Calculated properties

Calculations on Mn3FeSi4 in R3 (pH: 7) with a Pourbaix diagram (r2SCAN, with tabulated energies of ions and oxides) yield an energy above the Pourbaix hull at pH = 7 and E = 1.23 V of 6.47 eV per atom, a mole fraction of constituent elements other than O and H leached or evolved as gas at 1.23 V, pH 7 of 50 % and a volume ratio of oxygen-containing solid products to the parent phase at pH 7 and 1.23 V of 1.2. Calculations on CdZnSi2P4 in I-4, tetragonal (pH: 7) with a Pourbaix diagram (r2SCAN, with tabulated energies of ions and oxides) yield an energy above the Pourbaix hull at pH = 7 and E = 1.23 V of 7.08 eV per atom, a mole fraction of constituent elements other than O and H leached or evolved as gas at 1.23 V, pH 7 of 100 % and a volume ratio of oxygen-containing solid products to the parent phase at pH 7 and 1.23 V of 0.0.